DFT results

At the MS2 level, cubic Sc2O3 in Ia-3 shows a C33 of 283 GPa, a C44 of 91.1 GPa and a C66 of 91.1 GPa.
At the r2SCAN meta-GGA level, ordered Hf₀.₅Ti₀.₅Pd₃ in P4/mmm, No. 123 shows a magnitude of the spin contribution to the titanium magnetic moment in the presence of SOC of 0.27 μ_B.
At the r2SCAN meta-GGA level, AlGa₂MgSr in I-4m2, No. 119 shows a rigidity modulus of 45.8 GPa, an E-modulus of 107 GPa, a Poisson ratio of 0.17, a crystal density of 4.16 g/cm3, a hydrostatic bulk modulus of 54.1 GPa and a Ranganathan–Ostoja-Starzewski anisotropy index of 0.08.
At the r2SCAN meta-GGA level, Ag₈CuIn₂ in C2/m, No. 12 shows a resistivity × MFP, worst axis of 12.2 ×10⁻¹⁶ Ω m².
According to r2SCAN+U, FO₂W in Pc, No. 7 has a ratio of bulk modulus to shear modulus of 1.04, a longitudinal wave velocity of 4.98 km/s, a sound velocity vT (shear mode) of 3.24 km/s, a mean sound velocity vm of 3.55 km/s, a Debye temperature of 433 K and a theoretical minimum κL of 1.1 W m⁻¹ K⁻¹.
According to r2SCAN meta-GGA, Ca₄H₁₄Mg₃ in P-62m, No. 189 has a bulk modulus K of 50 GPa.
At the r2SCAN meta-GGA level, SrPdCu in P-6m2 shows an interband part of Im ε(ω) at a photon energy of 0.5 eV of 0.13, an interband part of Im ε(ω) at a photon energy of 0.75 eV of 5.5, an interband part of Im ε(ω) at a photon energy of 1 eV of 11, an interband part of Im ε(ω) at a photon energy of 1.25 eV of 11, an interband part of Im ε(ω) at a photon energy of 1.5 eV of 8.7 and an interband part of Im ε(ω) at a photon energy of 2 eV of 13.
At the r2SCAN with HSE06 band edges level, an aluminum dopant on a magnesium site in Ba₂Ga₂MgP₄ in C2/m, No. 12 (growth conditions giving the lowest defect formation energy) shows a defect formation energy at mid-gap of 0.45 eV.
According to r2SCAN+rVV10, Ba₃Cs₂Cu₂S₁₀Sb₂ in C2/m, No. 12 has an E_hull of 0.0 meV/atom, an E_coh of 4.05 eV atom⁻¹, a crystal density of 4.55 g/cm3 and a formation energy with SOC of -1.266 eV atom⁻¹.
According to r2SCAN meta-GGA, ScY₅Zn₄ in Pmmm, No. 47 has an Y–Zn nearest-neighbor distance of 3.06 Å and a dNN(Sc–Sc) of 3.34 Å.
At the r2SCAN+D3 level, LaOs2 in P63/mmc shows a formation energy per atom of -0.06 eV atom⁻¹.
According to r2SCAN+rVV10, 1T-GeTe₂ has a cell volume per atom of 28.4 Å³ per atom.
At the r2SCAN meta-GGA level, ordered LaPt₂Ge₁.₅Si₀.₅ in P-4m2, No. 115 shows a volume-normalized absorption cross section of a small nanosphere in water (400–700 nm) of 20 μm²/μm³ and a volume-normalized absorption cross section of a small nanosphere in water (700–1350 nm) of 7.3 μm²/μm³.
According to r2SCAN meta-GGA, BaIn₂Pt₂ in I4/mmm, No. 139 has a resistivity × MFP, worst axis of 26.9 ×10⁻¹⁶ Ω m².
At the r2SCAN+rVV10 level, CY₃ in Immm, No. 71 shows a maximum spin moment within an atomic sphere of 0.21 μ_B.
According to HSE06 + SOC, negative charge carriers (e⁻) in O₅Ta₂ in Pmmn, No. 59 has a maximum PF/τ at 300 K of 11 ×10¹⁰ W/(m K² s), a maximum PF/τ at 600 K of 32 ×10¹⁰ W/(m K² s) and a maximum PF/τ at 900 K of 58 ×10¹⁰ W/(m K² s).
At the r2SCAN meta-GGA level, BaF₆KRh in F-43m, No. 216 shows a formation energy per atom of -2.95 eV atom⁻¹.
At the r2SCAN meta-GGA level, the (041) surface plane of GaGdSn₂ in Cmcm, No. 63 shows a vacuum work function of 3.35 eV.
At the r2SCAN meta-GGA level, CoLa₂Sn₂ in C2/m, No. 12 shows a La 5d PDOS at EF (states/eV/La atom) of 0.34, a La 4f PDOS at EF (states/eV/La atom) of 0.044, a Co 3d PDOS at EF (states/eV/Co atom) of 0.40, a Sn 5s PDOS at EF (states/eV/Sn atom) of 0.008 and a Sn 5p PDOS at EF (states/eV/Sn atom) of 0.18.
At the r2SCAN meta-GGA level, TaNb2Mn9 in R-3m shows a formation energy per atom of 0.09 eV atom⁻¹.
At the DFT (PBEsol) level, Hf2TiGeO8 in Cmmm shows a direction-averaged hole mass mh (harmonic mean) of 1.808 m0, a modulus of rigidity (Hill average) of 111.5 GPa, a polycrystalline Young's modulus (Hill) of 287.7 GPa, a Poisson's ratio (Hill) of 0.291 and a polycrystalline longitudinal sound velocity of 7.082 km/s.
At the r2SCAN+U level, Sr2CoO2Cl2 in I4/mmm shows a maximum spin moment within an atomic sphere of 2.48 μ_B.
At the r2SCAN meta-GGA level, As₃Ca₃Ga in Pnma, No. 62 shows a conduction-band Fröhlich electron–phonon coupling constant of 0.758, an Eb (electron polaron) of 21 meV, a polaron mass for electrons of 0.37 m0, a dimensionless Fröhlich hole–phonon coupling constant of 0.737, a hole-polaron binding energy Eb of 20 meV and a h⁺ polaron eff. mass of 0.36 m0.
At the r2SCAN+rVV10 level, C12H30N2O14 in P-1 shows a per-atom electron population of the occupied N(2p) states of 1.9 and a band center ε_2p − E_VBM of occupied N states of -8.31 eV.
At the r2SCAN meta-GGA level, CFKO₃Zn in P-6c2, No. 188 (at 300 kelvin) shows a third- to second-order force ratio F3/F2 in percent at classical thermal displacements of 15.
At the HSE06 hybrid DFT level, the (001) surface plane of β-Li₃O₄Ta in C2/c, No. 15 (terminated by Li3O4Ta over Li3O4Ta, from the bulk band edges) shows a conduction band minimum below the vacuum level of 1.52 eV.
At the r2SCAN meta-GGA level, NiZnGe in P4/nmm shows an unscreened intraband plasma energy of 6.17 eV, a lowest plasmon energy of 16.12 eV, a −ε1/ε2 at 633 nm of 0.04, a solar absorptance at zero transmittance of 39 %, a daylight transmittance of a 10 nm film of 32 % and a width of the hyperbolic region of 0.00 eV.
At the optB88-vdW level, HfZrMoIr in F-43m shows a calculated band gap Eg of 0.00 eV.
According to r2SCAN meta-GGA, OSc₂YZr in P4/mmm, No. 123 has a per-atom electron population of the occupied O(2p) states of 5.0 and an EF-referenced center of mass of the occupied O 2p partial DOS of -5.92 eV.
According to r2SCAN and r2SCAN+rVV10, N₂Se₂Sn in C2/m, No. 12 has an electronic part of the relative permittivity (εel) of 5.33, an ε_ionic of 4.34, a RI of 2.31, a Δn of 0.828, an optical reflectivity at photon energies below Eg of 0.156 and an electronic polarizability αe of 17.4 Å³ per formula unit.
According to r2SCAN+rVV10 with HSE06 band edges, NaCl(110) on a LaGaO₃(001) substrate, coincidence cell 2 has a ΔEv (NaCl relative to LaGaO₃) of -0.0852 eV and a ΔEc (NaCl relative to LaGaO₃) of 1.10 eV.
At the GW (G0W0 from HSE06) level, YZnAsO in P4/nmm shows a calculated minimum direct energy gap of 1.998 eV. Experiment gives it a band gap of 1.9 eV (optical).